{"compound": "Sr2Ir4ZnSb3", "space_group": "P-4m2", "method": "DFT (r2SCAN)", "formation energy [eV per atom]": -0.6}
{"compound": "alpha-Al2O3", "space_group": "R-3c", "system": "O vacancy, in the growth that favours it most", "method": "r2SCAN with HSE06 band edges", "formation energy with Fermi level at valence band top (charge -4) [eV]": 35.00}
{"compound": "Tc3NiP4", "space_group": "Pm", "method": "DFT (r2SCAN)", "states at the Fermi level [per eV per atom]": 0.23}
{"compound": "CaYRh2In4", "space_group": "Amm2", "method": "DFT (r2SCAN)", "shear modulus [GPa]": 28.0, "Young's modulus [GPa]": 75.6, "Poisson ratio": 0.35, "density [g/cm³]": 7.54, "hydrostatic bulk modulus [GPa]": 84.2, "universal anisotropy index": 2.3}
{"compound": "LiCr4Se5", "space_group": "I4/m", "system": "(3 1 0) face", "method": "r2SCAN+rVV10", "work function [eV]": 4.4}
{"compound": "La4TiZrO10", "space_group": "Amm2", "method": "DFT (LDA)", "remark": "doubtful: it includes the strain energy of another functional's geometry", "formation energy [eV per atom]": -3.6}
{"compound": "AuInSn", "space_group": "P-1", "method": "DFT (r2SCAN)", "theoretical band gap [eV]": 0.0}
{"compound": "SrBiMn2O6", "space_group": "I4mm", "method": "r2SCAN+rVV10", "volume [Å³ per atom]": 11}
{"compound": "h-MgO", "space_group": "P63/mmc", "method": "TPSSh", "volume [Å³ per atom]": 11, "experimental value": "MgO (Fm-3m): volume 9.34 Å³/atom (300 K, diffraction)"}
{"compound": "Sc3Ni4Ge2Si2", "space_group": "Immm", "method": "DFT (r2SCAN)", "unscreened plasma energy of free electrons [eV]": 2.78, "least unscreened plasma energy over polarisations [eV]": 2.20, "lowest plasmon [eV]": 17.46, "sunlight absorbed by an opaque piece [%]": 50, "daylight through a 10 nm film [%]": 23, "width of hyperbolic range [eV]": 0.00}
{"compound": "HgCdS2", "space_group": "Pmn21", "method": "r2SCAN+SOC", "remark": "The undoped crystal's own electrons and holes change the coefficient by 10 μV/K or more up to 10¹⁸ per cm³ at 600 K and up to 10¹⁹ at 900 K, and the second set's often at heavier doping and lower temperature too. Those values, of which some even have their sign reversed, hang on the gap, and on giving electrons and holes the same relaxation time. r2SCAN usually makes a gap too narrow. HSE06 gives these bands a gap of 1.25 eV", "undoped Seebeck coefficient with scattering by density of states (600 K) [μV/K]": -520, "undoped Seebeck coefficient with scattering by density of states (900 K) [μV/K]": -333}
{"compound": "Nb6AlSn", "space_group": "Pm-3", "method": "DFT (r2SCAN)", "wavelength (dip in reflectance) [nm]": 490, "reflectance (dip in reflectance) [%]": 53}
{"compound": "Gd12Ga4O23", "space_group": "Pm", "system": "gap: HSE06, wavelength: 589, thickness: 500", "method": "r2SCAN with independent particles and HSE06's gap", "spread of the onset of absorption between polarisations [eV]": 0.02, "absorption coefficient at 589 nm [per μm]": 0.00, "limiting solar efficiency of a film 500 nm thick [%]": 0.5, "electronic permittivity by independent particles": 4.15, "Abbe number": 24.4}
{"compound": "cubic InSb (111)A/rhombohedral MgB9N (0001) interface", "method": "r2SCAN+rVV10 with HSE06 band edges", "valence offset (film less substrate) [eV]": 0.69, "conduction offset (film less substrate) [eV]": -1.58}
{"compound": "AgBiOSe", "space_group": "P4/nmm", "system": "+1.5% biaxial strain in the (110) plane", "method": "DFT (r2SCAN)", "volume [Å³ per atom]": 19}
{"compound": "K4Cu2SbAs", "space_group": "Amm2", "system": "at 300 K", "method": "r2SCAN+rVV10", "lattice thermal conductivity (a) [W/(m K)]": 1.2, "lattice thermal conductivity (b) [W/(m K)]": 1.1, "lattice thermal conductivity (c) [W/(m K)]": 1.0}